DFT results

CrO2 [Pbcn]
functional: r2SCAN+U, harmonic
lowest optical phonon at Γ (negative if imaginary) by r2SCAN+U: 202 cm⁻¹
highest phonon at Γ without the LO shift by r2SCAN+U: 628 cm⁻¹
lowest phonon among the waves that double the cell (negative if imaginary) by r2SCAN+U: 127 cm⁻¹
most imaginary phonon (negative, or 0 if there is none) by r2SCAN+U: 0 cm⁻¹
top of the phonon spectrum by r2SCAN+U: 631 cm⁻¹
mean phonon frequency by r2SCAN+U: 408 cm⁻¹
lab value: CrO2 (P42/mnm): highest zone-centre phonon 682 cm⁻¹ (polarized Raman spectroscopy)

La2Pt4Zn3Al [P-4m2]
functional: DFT-r2SCAN
plasma frequency: 4.18 eV
rms Fermi velocity: 5.28 ×10⁵ m/s
resistivity times mean free path: 15.4 ×10⁻¹⁶ Ω m²
lowest plasma frequency: 3.45 eV
highest plasma frequency: 4.50 eV
resistivity times mean free path along best axis: 13.2 ×10⁻¹⁶ Ω m²

CrPb deposited on a-Al2O3
functional: r2SCAN with HSE06 band edges
remark: a learned potential made the glass; doubtful
hole barrier: 4.044 eV

LaMg3Co8 [No. 160]
functional: DFT-r2SCAN
resistivity times mean free path along worst axis: 29.4 ×10⁻¹⁶ Ω m²
spin polarisation of current: 39 %